{"formula": "C7H16F3NO3S", "sg": "P-1", "case": "at 2 GPa", "xc": "PET-OMAD-S+D3(BJ) (machine-learned potential)", "volume per atom [Å3/atom]": 8.2, "expt.": "C7H16F3NO3S (P-1) at ambient pressure: volume = 10.01 Å³/atom (173 K, diffraction)"}